Compound  Space group  System  Method  Remark  Result  experiment
Ba₀.₆₅Sr₀.₃₅MoO₄  #88  disordered solid solution  HSE  -  calculated SOC-corrected band gap 5.45 eV; calculated bowing constant of the band gap 0.07 eV  -
YAgTe₂  #156  -  r²SCAN+rVV10  -  volumetric mass density 5.99 g cm⁻³; ΔE vs. competing phases 31 meV atom⁻¹; cohesive energy Ec 4.18 eV atom⁻¹  density = 6.6 g/cm³ (trigonal, CuScS2 type, X-ray)
Mg6AgZn5  Cmmm  -  r²SCAN  -  imaginary part of the interband dielectric function at 0.5 eV 70; imaginary part of the interband dielectric function at 0.75 eV 55; imaginary part of the interband dielectric function at 1 eV 81; imaginary part of the interband dielectric function at 1.25 eV 52; imaginary part of the interband dielectric function at 1.5 eV 26; imaginary part of the interband dielectric function at 2 eV 8.8  -
Ni3(BO3)2  Pnnm  at 300 K  r²SCAN+U  -  median mean free path of heat carriers 52 nm; median phonon group velocity (heat-carrying modes) 3.9 km s⁻¹; median lifetime of heat-carrying phonons 12 ps  -
orthorhombic perovskite SrMoO₃  #74  -  PBEsol+DMFT at 600 K  -  proportion of states on the magnetic ions at the poorer edge of the DMFT band gap, defined as 0 if the gap is absent or set by a broad band 0.00 %  -
Ti₁₀Sn₇  #162  (112̄0) slab, 8.1 Å thick film  HISS  doubtful: it includes the strain energy of another functional's geometry  surface energy per unit area 1.73 J m⁻²  -
MgCoSi₃  #65  -  r²SCAN  -  dip position in the reflection spectrum 480 nm; R_min at the reflectivity dip 42 %  -
MnNiAu  #44  -  r²SCAN  -  density of states at the Fermi level with spin-orbit coupling 0.33 per eV per atom  -
NH4AuWSe4  I-4  -  r²SCAN+rVV10  -  electron effective mass m* 2.20 m0  -
rhombohedral BN  -  -  r²SCAN+rVV10 shifted to the HSE06 gap  -  long-wavelength index of refraction 1.94; high-frequency relative permittivity 3.76; index of refraction n for 589 nm light 1.98; double refraction at long wavelengths 0.370; birefringence Δn at 589 nm 0.400; Abbe number (νd) 35  BN (F-43m): refractive index = 2.1 (300 K, infrared); BN (hexagonal layered (hBN), P63/mmc): size of the birefringence = 0.9 (single crystal, at 250 nm, optically negative, imaging spectroscopic ellipsometry); BN (phase not stated): electronic permittivity = 4.5
Pm-3m PrHg(110) on R-3m RbTbSe2(10-14)  -  -  r²SCAN+rVV10  -  shortest interatomic distance across the interface 3.06 Å; interface dipole Δ 0.64 eV  -
Zr₆CrSb₂  #189  -1.5% uniaxial strain parallel to [11̄00]  r²SCAN  -  a 7.717 Å; lattice parameter c 3.706 Å; volumetric mass density 7.238 g cm⁻³; average distance from each atom to its closest neighbor 2.830 Å; shortest Cr–X distance (X in the first shell) 2.591 Å; longest Cr bond length in the first coordination shell 2.645 Å  -
Ni3Si  P63/mmc  -  r²SCAN  metallic, and in good metals electrons carry most of the heat  ratio of bulk to shear moduli (K/G) 3.04; P-wave velocity VP 6.51 km s⁻¹; transverse speed of sound 3.11 km s⁻¹; average sound velocity 3.50 km s⁻¹; Debye temperature TD 477 K; minimum lattice thermal conductivity κ_min 1.5 W/m·K  -
TlCaTeI  R3m  -  r²SCAN+rVV10  -  formation energy -1.29 eV atom⁻¹  -
TiW₃  #71  fixed TiCr₃ cell  HSE  -  wavenumber of the lowest-lying optical phonon at the Brillouin zone centre (negative if imaginary) 185.7 cm⁻¹  -
beta-NaFeO2-type MgSiN₂  -  native N interstitial (Nᵢ)  r²SCAN with HSE06 band edges  further charges may be stable  zero-phonon line (ZPL) for electron capture at q = 0 3.02 eV; relaxation energy E_rel (electron capture, initial charge 0) 0.94 eV; avg. phonon energy (e⁻ capture at q = 0) 100 meV; lower bound on the Huang–Rhys factor S for electron capture in charge state 0 9.4; classical ΔEb for nonradiative electron capture at charge 0 1.16 eV; photoluminescence peak energy for radiative recombination of a conduction-band electron with the defect in charge state 0 2.08 eV  -